First-principles data

DFT (r2SCAN) predicts that Rh7Mg4La23 (space group P6_3mc, hexagonal) has a net spin moment of 0.03 Bohr magnetons per atom.
r2SCAN+U+rVV10 shifted to the HSE06 gap gives MoKOCl4 (space group P2_1/c, monoclinic) a lowest photon energy with direct absorption coefficient α_dir ≥ 1 μm⁻¹ of 3.09 eV, a computed energy difference ΔE (absorption onset minus band gap) of 0.13 eV, a lowest photon energy with direct absorption coefficient α_dir ≥ 10 μm⁻¹ of 3.80 eV, a direct contribution to the absorption coefficient at 589 nm of 0.00 per μm and an ideal solar cell efficiency for a 0.5 μm thick absorber with direct absorption only of 2.8 %.
DFT (r2SCAN) predicts that AlBa4Si3 (space group Pmm2, orthorhombic) has an electric field gradient (EFG) Vzz at aluminum nuclei of 1.76 ×10²¹ V/m², an EFG asymmetry parameter η at the Al site of 0.26, an unsigned quadrupole coupling constant (QCC) of Al of 6.22 MHz and a highest nuclear quadrupole resonance frequency of aluminum of 1.84 MHz.
r2SCAN+rVV10 predicts that a-Bi22.5Pb11.9Al8.1O57.6 (remark: a learned potential made the glass) has a harmonic phonon specific heat at 500 K of 0.277 J/g·K and a harmonic phonon specific heat at 600 K of 0.284 J/g·K.
HSE06+BSE predicts that HfSiO4 (space group P6_3mc, hexagonal) (cell parameters taken from TiSiO4) has a binding energy E_bind of the lowest momentum-direct exciton of 1.194 eV and a real part of the complex refractive index at 589 nm with excitonic effects of 1.571.
DFT (r2SCAN) predicts that PbCsI2Br (space group Pnma, orthorhombic) has an enthalpy of formation of -1.30 eV per atom.
rev-vdW-DF2 gives Mo2W2SeTe7 (space group Cm, monoclinic) ((100)-plane biaxial strain: +1%) a computed Eg of 0.63 eV.
r2SCAN+rVV10 predicts that C15H9F5N2O (space group P-1, triclinic) has a N 2p PDOS per atom integrated over occupied states of 3.3, an occupied N 2p band center relative to the valence band maximum of -3.89 eV, a F 2p PDOS per atom integrated over occupied states of 5.0 and an occupied F 2p band center relative to the valence band maximum of -6.90 eV.
r2SCAN+rVV10 gives cubic double perovskite InKCs2Cl6 a formation energy relative to the convex hull of 0.0 meV per atom, a cohesive energy of 3.36 eV per atom and a ρ of 3.28 g cm⁻³.
MACE-MPA-0 (machine-learned potential) gives Ga2Hf5Ge3 (space group R-3m, rhombohedral) a volume of 20.4 Å3/atom.
DFT (r2SCAN) gives BaV3NS4 (space group P1) a volume of 18.2 Å3/atom.
DFT (r2SCAN) predicts that Ga6RuSr (space group P4/mmm, tetragonal) has a ħω_p of 4.83 eV, a root-mean-square Fermi velocity of 6.35 ×10⁵ m/s, a ρλ of 14.1 ×10⁻¹⁶ Ω m², a minimum plasma frequency of 4.19 eV, a largest principal value of ωp of 5.12 eV and an electrical resistivity times electron mean free path (ρ·λ) for transport along the best axis of 12.7 ×10⁻¹⁶ Ω m².
r2SCAN+rVV10 predicts that K2SiP2 (space group Ibam, orthorhombic) (T = 600 K) has a median velocity of phonons carrying heat along the worst-conducting direction of 1.6 km s⁻¹ and a median lifetime of heat-carrying phonons along the direction of lowest thermal conductivity of 2.1 ps.
r2SCAN with HSE06 band edges gives hydrogen in an interstitial position in Zn2Si2As3P (space group C2, monoclinic) (growth conditions most conducive to defect formation) a formation energy with the Fermi level at midgap of 1.85 eV.
DFT (r2SCAN) predicts that AlZn3Sc4 (space group R-3m, rhombohedral) has a shear modulus G of 51.1 GPa, an E-modulus of 127 GPa, a Poisson's ratio ν of 0.24, a ρ of 4.47 g cm⁻³, a bulk modulus of elasticity of 81.9 GPa and a universal elastic anisotropy (AU) of 1.7.
r2SCAN shifted to the HSE06 gap predicts that LaScB2O6 (space group R-3, rhombohedral) has a long-wavelength refractive index of 1.80, an ion-clamped dielectric constant of 3.23, a refractive index at 589 nm of 1.82, a birefringence in the long-wavelength limit of 0.061, a double refraction for 589 nm light of 0.063 and an Abbe no. of 53.
r2SCAN+U predicts that Pd3NiCaO8 (space group R-3m, rhombohedral) has a slope of Eg versus pressure of -14.0 meV/GPa, a computed dE_g/d ln V of 1.07 eV, a computed direct band gap deformation potential ∂Eg,dir/∂ln V of 1.08 eV, a d ln M/d ln V of -0.06 and a bulk modulus of elasticity of 76.3 GPa.
DFT (r2SCAN) predicts that RhGa on F-terminated diamond(001) has an interface energy E_int of -2.91 J m-2.
r2SCAN+rVV10 gives Ce2CaCs2Se6 (space group C2/m, monoclinic) a bulk modulus K of 28 GPa.
r2SCAN+rVV10 gives BiSn2Mg (space group P2_1/m, monoclinic) a CIE L* of 89, a CIELAB red-green coordinate a* of -1, a b* value of 3 and a chroma (C*ab) of 3.
DFT (r2SCAN) predicts that Ba5Ta4O15 (space group P-3m1) (+3% biaxial strain in the (0001) plane) has a frequency of the lowest Γ-point optical mode (negative values denote imaginary frequencies) of 45.40 cm⁻¹, an average ε∞ of 4.353, a static refractive index n(0) averaged over directions of 2.086 and a refractive index difference ne − no of -0.138.
r2SCAN+U predicts that Ni3VO4(AsO4) (space group C2/m) (at 600 K) has a frequency at which the normalised accumulated lattice thermal conductivity for 100 nm crystallites reaches 50% of 85 cm⁻¹ and a frequency at which the normalised accumulated lattice thermal conductivity for 100 nm crystallites reaches 90% of 185 cm⁻¹.
DFT (r2SCAN) gives AgAsO3 (space group P-1, triclinic) a volume of 14.6 Å3/atom. Experimentally, AgAsO3 (Pca21) has a volume of 13.57 Å³/atom (diffraction).
DFT (r2SCAN) gives Al4GeC2 (space group Pnma, orthorhombic) a net spin moment of 0.00 Bohr magnetons per atom.